Ca1 Cl4 Ge2 (space group P-3m1) | r2SCAN+rVV10 | crystallographic density Dx 2.78 g/cm³ | energy above the convex hull of competing phases 45 meV atom⁻¹ | cohesive energy (E_coh) 3.80 eV/atom
In1 Mg2 (space group P-62m) | r2SCAN meta-GGA | magnetic moment per atom 0.00 μ_B/atom
Cr5 Cu1 S8 (space group Cm) | r2SCAN meta-GGA | largest site-resolved magnetic moment 2.70 μB | saturation magnetization 0.00 T | E(lowest non-FM order) − E(FM) -14 meV per magnetic atom
wolframite-type gallium orthotantalate, temperature: 300 | Boltzmann equation in PET-MAD, on a structure that the potential relaxed and DFT didn't | κC/(κP + κC) at room temperature (phonon BTE, ML potential) 5 % | Γ_4ph/Γ_total of heat-carrying modes (300 K, BTE, ML potential) 4 % | Λ at κ_cum/κL = 0.5 (MLP-based phonon BTE, 300 K) 30.4 nm
rock-salt lithium bromide | DFT (PBEsol) | Poisson's ratio (Voigt–Reuss–Hill average) 0.230 | longitudinal acoustic velocity (polycrystalline average) 3.869 km/s | vt (polycrystal) 2.292 km/s | Debye temperature ΘD from the average sound velocity 279.5 K [measured: Poisson's ratio = 0.267 (single crystal, 300 K), longitudinal speed of sound = 3.62 km/s (at 298 K), transverse speed of sound = 2.072 km/s (NaCl structure, polycrystal, derived from elastic constants and density, VRH average), Debye temperature = 249 K (NaCl structure, 298 K, from elastic constants, from room-temperature elastic constants)]
Mo5 Re3 (space group P4_2/nnm) | r2SCAN meta-GGA | magnetic moment per atom 0.00 μ_B/atom
Sb1 Sc1 Zn1 (space group F-43m) | DFT (PBEsol) | lowest optical phonon frequency at Γ (imaginary shown as negative) 127.4 cm^-1
rock-salt tantalum monocarbide, under 8 GPa pressure | PET-OMAD-S (machine-learned potential) (remark: without LO-TO splitting) | maximum zone-center phonon frequency (no LO-TO splitting) 589 cm^-1
Br4 Cu1 Ga1 (space group P-42c) | r2SCAN+rVV10 | cell volume per atom 27.9 Å³/atom
KPd2Si2 (space group I4/mmm) | DFT (PBEsol) | PBEsol orientation-averaged coefficient of linear thermal expansion α at room temperature in the full quasiharmonic approximation 24.7 ppm/°C | PBEsol percentage of the other modes' thermal expansion cancelled at room temperature by phonons that stiffen on expansion 0.0 %
Hf1 Nb1 O6 Y1 (space group Pc) | r2SCAN meta-GGA | crystallographic density Dx 7.04 g/cm³ | energy above the convex hull of competing phases 42 meV atom⁻¹ | cohesive energy (E_coh) 7.31 eV/atom
Co1 Fe1 H2 Mn2 O8 (space group Pm) | r2SCAN meta-GGA | bulk modulus 190 GPa
Ce1 Ru4 Si4 (space group I4/mmm) | r2SCAN meta-GGA | crystallographic density Dx 8.15 g/cm³ | energy above the convex hull of competing phases -8 meV atom⁻¹ | cohesive energy (E_coh) 6.14 eV/atom | DOS at EF 0.49 per eV per atom
fluorite-type lutetium dihydride, (001) biaxial strain, ε∥ = +2.25%, ε⊥ = 0 | r2SCAN meta-GGA | room-temperature resistivity 15.9 μΩ cm [measured: unstrained LuH2 (cubic fluorite, Fm-3m): resistivity = 9.3 μΩ cm (295 K, four-probe resistivity)]
InBP2 (space group R3m), (11-20) surface, 7.4 Å film | DFT (PBEsol) | surface electron affinity 4.45 eV
Ga12 P10 S1 Se2 (space group Cm) | HSE06 hybrid DFT | cell volume per atom 21.2 Å³/atom